Gd3Ga5O12 (space group Ia-3d) was studied in PBEsol+U, where its largest spin moment on one atom equals 6.850 μB.

hexagonal WO$_{3}$ (space group P6/mmm) was studied in DFT (r2SCAN), where its shear modulus equals 123 GPa and its Young's modulus equals 304 GPa.

Within r2SCAN+rVV10, barium orthostannate (001) with a gallium antimonide (110) overlayer is found to have a work of separation of 0.34 J/m², a shortest distance across of 2.12 Å and an interface dipole of 2.48 eV.

Ti$_{8}$PdCu$_{3}$ (space group P4/mmm) was studied in DFT (r2SCAN), where its nearest neighbours (Ti–Cu) equals 2.68 Å and its nearest neighbours (Ti–Pd) equals 2.78 Å.

Sr$_{2}$CaAs$_{2}$ (space group I-42d) was studied in r2SCAN+rVV10, where its formation energy equals -1.33 eV per atom.

CuGaGe (space group F-43m) was studied in DFT-LDA, where its elastic constant C44 equals 33.45 GPa, its Poisson's ratio (Hill average) equals 0.377, its longitudinal speed of sound in a polycrystal equals 4.429 km/s, its transverse speed of sound in a polycrystal equals 1.971 km/s and its elastic Debye temperature equals 264.4 K.

Within QSGW, AlAsO$_{4}$ (space group P6$_{2}$22) is found to have a least direct gap by QSGW of 9.79 eV.

Within vdW-DF-C09, NaInS$_{2}$ (space group P-3m1) (remark: without LO-TO splitting) is found to have a highest zone-center phonon frequency of 282 cm⁻¹. In the lab, NaInS2 (rhombohedral layered, R-3m) shows a highest zone-centre phonon of 293 cm⁻¹ (film, 300 K, Raman).

Within DFT (r2SCAN), MnNiPtCu (space group F-43m) is found to have a log moment slope with log volume of 0.50 and a hydrostatic bulk modulus of 175 GPa.

V$_{12}$Pt$_{3}$As (space group Pmmm) was studied in DFT (r2SCAN), where its mean Bader basin volume (V) equals 10.9 Å³, its mean Bader basin volume (Pt) equals 22.3 Å³ and its mean Bader basin volume (As) equals 19.1 Å³.

Within DFT (r2SCAN), V$_{5}$Ni (space group Cmmm) is found to have a magnetisation of 0.028 T and a spin polarisation at Fermi level of 8 %.

Within DFT (PBEsol), NaZrS$_{2}$(11-20) (space group R-3m) (5.4-Å-thick slab) is found to have a surface energy of 0.84 J/m².